DFT results

[HSE06] scandium(III) oxide [P63/mmc], lattice parameters set to In2O3 values: average distance from each atom to its closest neighbor = 2.121 Å, first-shell ⟨d⟩ at the Sc site = 2.171 Å
[HSE06] wurtzite gallium(III) nitride [P63mc], Fe_Ga-Vac_Ga associate: spin magnetic moment in the -3 charge state = 5 μ_B
[r²SCAN] InSc3O [Cmcm]: ε2^inter(0.5 eV) = 30, ε2^inter(0.75 eV) = 20, ε2^inter(1 eV) = 19, ε2^inter(1.25 eV) = 17, ε2^inter(1.5 eV) = 16, ε2^inter(2 eV) = 13
[RPA@PBEsol] Heusler Co2FeGe (remark: doubtful: it includes the strain energy of another functional's geometry): formation energy per atom = -0.17 eV/atom [experiment: formation enthalpy -46 kJ/mol (at 298 K, by direct synthesis calorimetry)]
[SevenNet-0 (machine-learned potential)] PtLaPO [P4/nmm] (remark: doubtful: it relaxed to a cell whose proportions differ from the given one's by over 8%): formation energy per atom = -1.88 eV/atom
[r²SCAN, against HSE06's band edges] Be4Mg3Te7 [P21], Li_Be: acceptor transition level of the dopant relative to the valence-band maximum = 0.39 eV, ionization energy of the deepest defect level, measured from the nearer band edge = 0.39 eV
[r²SCAN+rVV10] Au2LaKSb2 [P-3m1]: total DOS at the Fermi energy calculated with SOC = 0.15 per eV per atom
[HSE06] ZnMnO(AsO4) [Pnma]: calculated minimum direct energy gap = 2.78 eV